First-principles data

According to r²SCAN+U, Hg2FeWO6 [P-1] has a mean atomic volume of 19.4 Å³/atom.

According to r²SCAN, Tb3Ni4Cd2 [R3m] has a mean atomic volume of 18.8 Å³/atom.

At the r²SCAN level, ordered Ba1.5Sr0.5ZrO4 [Amm2] (+1.5% [001] uniaxial strain) shows a mean atomic volume of 16.7 Å³/atom.

According to PBE+D3(BJ), AlB3P4 [Imm2] has a mean atomic volume of 17.0 Å³/atom.

At the PET-OMat-S (machine-learned potential) level, VCoNiSi6 [I4mm] shows a mean atomic volume of 13.7 Å³/atom.

At the r²SCAN level, Sc3SbN [Pm-3m] shows a mean atomic volume of 17.5 Å³/atom.

At the r²SCAN+rVV10 level, NaPa2TaO8 [I-42m] shows a mean atomic volume of 12.4 Å³/atom.

According to r²SCAN, Ba5Ni5Bi [P-6m2] has a mean atomic volume of 28.4 Å³/atom.

At the GGA-PBEsol level, AlN ((10-10) in-plane biaxial strain of -0.5%) shows a mean atomic volume of 10.4 Å³/atom. Experimentally, unstrained AlN (P63mc) has a volume of 10.43 Å³/atom (diffraction).

According to GFN1-xTB (tight binding), zinc-blende AlAs [F-43m] (+0.8% biaxial strain in the (111) plane) has a mean atomic volume of 21.9 Å³/atom. In experiments on unstrained AlAs (F-43m), the volume is 22.67 Å³/atom (diffraction).

At the PBE+D3(BJ) level, 6H-SiC (+3% [0001] uniaxial strain) shows a mean atomic volume of 10.6 Å³/atom. Measurements on unstrained SiC (6-layer polytype, P63mc) find a volume of 10.36 Å³/atom (diffraction).

At the r²SCAN level, LiCa3SbO6 [R-3c] shows a mean atomic volume of 12.5 Å³/atom.

According to r²SCAN, LaBiNi2O6 [R3] has a mean atomic volume of 11.3 Å³/atom.

At the optB88-vdW level, NbC [P-6m2] shows a mean atomic volume of 11.8 Å³/atom. When NbC (Fm-3m) is measured, the volume is 11.16 Å³/atom (diffraction).

According to PET-MAD-S 1.6 (machine-learned potential), Ir2RhPt [P4mm] has a mean atomic volume of 14.4 Å³/atom.

At the r²SCAN level, NaNCS [R3m] shows a mean atomic volume of 19.4 Å³/atom. Measurements on NaNCS (Pnma) find a volume of 19.36 Å³/atom (diffraction).